First-principles data

SrLaCuOsO6 (space group P1) / r²SCAN / dNN(Os–O): 1.94 Å / dNN(Cu–O): 1.96 Å / dNN(La–O): 2.40 Å / dNN(Sr–O): 2.49 Å
RhF4 (space group No. 43), at a temperature of 300 K / r²SCAN / κ_lat (a axis): 4.9 W/m-K / lattice contribution to the b-axis thermal conductivity: 6.8 W/m-K / lattice thermal conductivity κl in the c direction: 3.1 W/m-K
Mn3Ga2Al (space group Cmmm) / GGA-PBEsol (remark: without LO-TO splitting) / top zone-centre optical mode: 337 cm^-1
LiO2 (space group No. 71) / HSE / calculated bandgap: 0.16 eV
BaLaAuS3 (space group No. 62) / r²SCAN+rVV10 / normalized first moment of the occupied Au 5d projected density of states about the VBM: -3.89 eV / 3p orbital population per S atom (occupied states): 4.9 / normalized first moment of the occupied S 3p projected density of states about the VBM: -2.39 eV
Mg2CuAs2O8 (space group No. 2) / HSE / lattice constant a: 5.076 Å / cell parameter along the b axis: 5.363 Å / lattice constant c: 6.640 Å / density: 4.115 g/cm^3 / ⟨dNN⟩: 1.743 Å / shortest nearest-neighbor distance: 1.654 Å
V3MoRu (space group No. 12) / r²SCAN / imaginary dielectric function ε2 (interband only) at 3 eV: 30 / imaginary dielectric function ε2 (interband only) at 5 eV: 13
K2ZnTe2 (space group No. 72), n-type carriers / r²SCAN with spin–orbit coupling / peak thermoelectric power factor per relaxation time at 600 K for a thermopower magnitude of 100 μV/K or more: 14 ×10¹⁰ W/(m K² s)
La2Au3Zn6 (space group No. 189) / r²SCAN / average Bader volume per La atom: 22.1 Å3 / average Bader volume per Au atom: 26.2 Å3 / average Bader volume per Zn atom: 16.3 Å3
AsTeSe4 (space group C2/m), (201) surface, ending in half a plane of Se over As / r²SCAN+rVV10 / electron work function: 5.24 eV
amorphous HfSiON (32.7 at.% Hf, 5.8 at.% Si, 30.8 at.% O and 30.8 at.% N) / r²SCAN+rVV10 (remark: a learned potential made the glass) / density: 9.20 g/cm^3
orthorhombic YAlO3, -2.4% (001) biaxial strain / PET-MAD-S 1.6 (machine-learned potential) / mean atomic volume: 9.9 Å3/atom [measured: unstrained YAlO3 (P63/mmc): volume 12.34 Å³/atom (diffraction)]